First ionization energy
- C: 11.26 eV
- At: 9.32 eV